MACE-MPA-0 (machine-learned potential) gives VFe8 (I4/mmm) a cell volume per atom of 12.0 Å³ per atom.
r2SCAN+U+rVV10 predicts that Fe(OH)Br (C2/m) has a mean Bader basin volume V_Bader of Fe of 11.0 Å³, a mean Bader basin volume V_Bader of O of 14.2 Å³, a mean Bader basin volume V_Bader of H of 2.5 Å³ and a mean Bader basin volume V_Bader of Br of 31.2 Å³.
r2SCAN gives tetragonal ScHfRhZn (P4mm, no. 99) an unscreened Drude plasma energy of 4.33 eV, a minimum unscreened ħω_p over polarizations of 3.74 eV, a ħω of the lowest plasmon of 13.25 eV, a plasmonic figure of merit −ε′/ε″ at 633 nm of 0.01, a solar absorptivity of the opaque material of 46 % and a visible light transmission (VLT) through a 10 nm film of 27 %.
r2SCAN gives rhombohedral Y2Ni16Ga (R3m, no. 160) an unscreened plasma frequency of 2.90 eV, a v_F,rms of 1.89 ×10⁵ m/s, a λ × ρ_0 of 15.6 ×10⁻¹⁶ Ω m², a ħω_p,min of 2.65 eV, a maximum plasma frequency of 3.02 eV and a product of bulk resistivity and mean free path (ρ_0λ) along the optimal axis of 14.7 ×10⁻¹⁶ Ω m².
HSE06 predicts that NaInO2 (R-3m) (-2.4% uniaxial strain along [1-100]) has a calculated band gap E_g of 3.60 eV. Measurements on unstrained NaInO2 (rhombohedral delafossite, R-3m) find a band gap of 3.9 eV (powder, diffuse reflectance spectroscopy).
HSE06 gives a neutral Sn-on-Zr antisite in Zr6AuSn (Pm-3) (32-atom cell) a DOS near E_F (about ±0.4 eV) of 0.689 states/eV per atom.
r2SCAN+U predicts that monoclinic PbMo3(BO3)4 (C2, no. 5) has an electron density-of-states effective mass of 9.9 m₀, a CB effective density of states at room temperature of 7.8e+20 cm^-3, a separation between the lowest conduction band and the next one of the same spin of 1.10 eV, a hole mass of 11 m₀, a hole DOS effective mass of 11 m₀ and a N_v at room temperature of 9.7e+20 cm^-3.
r2SCAN with spin–orbit coupling gives orthorhombic HgCdOSe (Pca21, no. 29) (remark: The undoped crystal's own electrons and holes change the coefficient by 10 μV/K or more up to 10²⁰ per cm³ at 300 K, up to 10²¹ at 600 K and up to 10²¹ at 900 K, and the second set's often at heavier doping and lower temperature too. Those values, of which some even have their sign reversed, hang on the overlap, and on giving electrons and holes the same relaxation time. r2SCAN can close a real gap. HSE06 gives these bands a gap of 0.16 eV) a Seebeck coefficient at zero doping and 300 K with 1/τ(E) ∝ DOS(E) of -37 uV/K, a Seebeck coefficient at zero doping and 600 K with 1/τ(E) ∝ DOS(E) of -31 uV/K and a Seebeck coefficient at zero doping and 900 K with 1/τ(E) ∝ DOS(E) of -29 uV/K.